Y2Hf2O5Se2 (I4/mmm) / r2SCAN / gap slope with pressure: -12.3 meV/GPa / theoretical gap slope with log volume: 1.50 eV / theoretical least direct gap slope with log volume: 1.50 eV / hydrostatic bulk modulus: 122 GPa
Cs2YbBr2F2 (I4/mmm, no. 139) / r2SCAN+rVV10 / gap slope with pressure: 141 meV/GPa / theoretical gap slope with log volume: -3.69 eV / theoretical least direct gap slope with log volume: -3.69 eV / hydrostatic bulk modulus: 26.3 GPa
BeSnAsP (Cc, no. 9) / r2SCAN / gap slope with pressure: -20.5 meV/GPa / theoretical gap slope with log volume: 1.50 eV / theoretical least direct gap slope with log volume: 1.91 eV / hydrostatic bulk modulus: 73.2 GPa
α-Mg3Bi2 / r2SCAN+rVV10 / gap slope with pressure: 27.2 meV/GPa / theoretical gap slope with log volume: -1.15 eV / theoretical least direct gap slope with log volume: -4.41 eV / hydrostatic bulk modulus: 42.3 GPa [experiment: bulk modulus 38.4 GPa (resonant ultrasound spectroscopy)]
elpasolite K2NaAlF6 / r2SCAN / gap slope with pressure: 133 meV/GPa / theoretical gap slope with log volume: -7.21 eV / theoretical least direct gap slope with log volume: -7.21 eV / hydrostatic bulk modulus: 54.3 GPa
Y5Mo2O12 (C2/m) / r2SCAN+U / gap slope with pressure: -3.2 meV/GPa / theoretical gap slope with log volume: 0.54 eV / theoretical least direct gap slope with log volume: 0.31 eV / log moment slope with log volume: 0.17 / hydrostatic bulk modulus: 171 GPa
As2SeS2 (P2_1/c, no. 14) / r2SCAN+rVV10 / gap slope with pressure: -90.2 meV/GPa / theoretical gap slope with log volume: 1.45 eV / theoretical least direct gap slope with log volume: 1.56 eV / hydrostatic bulk modulus: 16.0 GPa
tetragonal TlSe / r2SCAN+rVV10 / gap slope with pressure: -181 meV/GPa / theoretical gap slope with log volume: 5.47 eV / theoretical least direct gap slope with log volume: 3.58 eV / hydrostatic bulk modulus: 30.3 GPa [experiment: pressure slope of the gap -185 meV/GPa (TlSe type, indirect gap), bulk modulus 26.8 GPa (TlSe type (TlSe I), polycrystal, 298 K, high-pressure X-ray diffraction)]
SiSe2 (I4/mcm, no. 140) / r2SCAN+rVV10 / gap slope with pressure: -313 meV/GPa / theoretical gap slope with log volume: 3.04 eV / theoretical least direct gap slope with log volume: 3.04 eV / hydrostatic bulk modulus: 9.7 GPa
defect chalcopyrite ZnGa2Te4 / r2SCAN+rVV10 / gap slope with pressure: -88.6 meV/GPa / theoretical gap slope with log volume: 3.30 eV / hydrostatic bulk modulus: 37.3 GPa [experiment: ZnGa2Te4 (alloy, I-42m): bulk modulus 39.8 GPa (295 K, diamond-anvil X-ray diffraction to 12.1 GPa)]
Pr2Fe2O3Se2 (I4/mmm) / r2SCAN (remark: 4f levels left out; 4f moments left out) / gap slope with pressure: -3.9 meV/GPa / theoretical gap slope with log volume: 0.32 eV / theoretical least direct gap slope with log volume: 0.28 eV / log moment slope with log volume: 0.11 / hydrostatic bulk modulus: 81.7 GPa
Gd2OSe2 (Pnma, no. 62) / r2SCAN / gap slope with pressure: -38.2 meV/GPa / theoretical gap slope with log volume: 2.66 eV / theoretical least direct gap slope with log volume: 2.66 eV / log moment slope with log volume: 0.01 / hydrostatic bulk modulus: 69.7 GPa
C18H24N6O6S2 (P-1, no. 2) / r2SCAN+rVV10 / gap slope with pressure: -103 meV/GPa / theoretical gap slope with log volume: 1.70 eV / theoretical least direct gap slope with log volume: 1.73 eV / hydrostatic bulk modulus: 16.4 GPa
Ca2GeS4 (Ama2, no. 40) / r2SCAN / gap slope with pressure: -15.9 meV/GPa / theoretical gap slope with log volume: 0.63 eV / theoretical least direct gap slope with log volume: 0.63 eV / hydrostatic bulk modulus: 39.9 GPa
benitoite-type BaTiGe3O9 / r2SCAN / gap slope with pressure: 37.8 meV/GPa / theoretical gap slope with log volume: -3.94 eV / theoretical least direct gap slope with log volume: -4.38 eV / hydrostatic bulk modulus: 104 GPa
Ga2V4O9 (C2/c, no. 15) / r2SCAN+U / gap slope with pressure: -5.4 meV/GPa / theoretical gap slope with log volume: 1.22 eV / theoretical least direct gap slope with log volume: 1.10 eV / log moment slope with log volume: 0.22 / hydrostatic bulk modulus: 226 GPa